compound	unit-cell volume (measured)
K2B2S7 (C2/c, Z = 4, diffraction)	990.2 Å³, or 22.50 Å³ per atom